C<sub>12</sub>H<sub>8</sub>MnN<sub>10</sub> (P-1); r²SCAN+rVV10; calculated band gap E<sub>g</sub> 1.5 eV
UPtRbSe<sub>3</sub> (Cmcm); hybrid DFT (HSE06); calculated band gap E<sub>g</sub> 0.0 eV
MnTeF<sub>2</sub> (R-3m); hybrid DFT (HSE06); calculated band gap E<sub>g</sub> 0.0 eV
V<sub>3</sub>PaO<sub>6</sub> (R3); hybrid DFT (HSE06); calculated band gap E<sub>g</sub> 1.2 eV
Ag<sub>2</sub>GeTeS<sub>2</sub> (Cmc2<sub>1</sub>); hybrid DFT (HSE06); calculated band gap E<sub>g</sub> 1.4 eV
In<sub>3</sub>Cd<sub>2</sub>ZnV (C2/m); DFT (PBEsol); calculated band gap E<sub>g</sub> 0.0 eV
barium molybdate(100) slab (P2<sub>1</sub>/m), 13.8 Å film; hybrid DFT (HSE06); calculated band gap E<sub>g</sub> 5.8 eV [measured: bulk BaMoO4 (scheelite, I41/a): optical gap = 4.3 eV (powder, solid-state synthesis at 900 C, crystallite size 154 nm, UV-Vis absorption)]
PdS<sub>2</sub>O<sub>8</sub> (C2/m); GW (G0W0@r²SCAN); calculated band gap E<sub>g</sub> 3.4 eV
In<sub>26</sub>MoP<sub>27</sub> (F-43m); hybrid DFT (HSE06); calculated band gap E<sub>g</sub> 0.7 eV
Sn<sub>3</sub>InNi<sub>4</sub>Sr<sub>2</sub> (P-4m2); DFT (r2SCAN); calculated band gap E<sub>g</sub> 0.0 eV
MgSb2F8 (C2/m); HSE06+D3(BJ); calculated band gap E<sub>g</sub> 6.2 eV
ordered In<sub>0.4</sub>Ga<sub>0.6</sub>As<sub>0.6</sub>Sb<sub>0.4</sub> (R3m), on the lattice of In2Ga3P3Sb2; r²SCAN+SOC; calculated band gap E<sub>g</sub> 0.0 eV
ordered PbZn<sub>2</sub>S<sub>0.5</sub>Se<sub>2.5</sub> (P3m1); hybrid DFT (HSE06); calculated band gap E<sub>g</sub> 1.0 eV
CaMnSe<sub>2</sub>O<sub>8</sub> (I-4m2); GW (G0W0@r²SCAN); calculated band gap E<sub>g</sub> 6.0 eV
ZnBa<sub>2</sub>SeO<sub>6</sub> (Fm-3m), +1.2% uniaxial strain along [001]; HSEsol; calculated band gap E<sub>g</sub> 1.1 eV
monoclinic aluminium niobate, +1.5% uniaxial strain along [010], other dimensions held; DD-PBE0; calculated band gap E<sub>g</sub> 6.0 eV
cadmium(II) chloride (R-3m), on the r2SCAN+rVV10 structure; G0W0@HSE06; calculated band gap E<sub>g</sub> 6.2 eV [measured: band gap = 6.4 eV (single crystal, near-normal-incidence reflectance)]
SnMnTe<sub>4</sub> (P2/m); hybrid DFT (HSE06); calculated band gap E<sub>g</sub> 0.0 eV
PbCs<sub>4</sub>O<sub>4</sub> (P2<sub>1</sub>/c); hybrid DFT (HSE06); calculated band gap E<sub>g</sub> 3.4 eV
GaMgCo<sub>2</sub>Ir<sub>2</sub>Ti<sub>2</sub> (P-4m2); DFT (r2SCAN); calculated band gap E<sub>g</sub> 0.0 eV
LuCsTe<sub>3</sub>O<sub>8</sub> (R-3); DFT (r2SCAN); calculated band gap E<sub>g</sub> 3.8 eV
CeCoCl6 (P-1); r²SCAN+U+rVV10; calculated band gap E<sub>g</sub> 1.4 eV
InAgAu<sub>2</sub> (Pmmn); hybrid DFT (HSE06); calculated band gap E<sub>g</sub> 0.0 eV
CdCu<sub>4</sub>Hf (F-43m); hybrid DFT (HSE06); calculated band gap E<sub>g</sub> 0.0 eV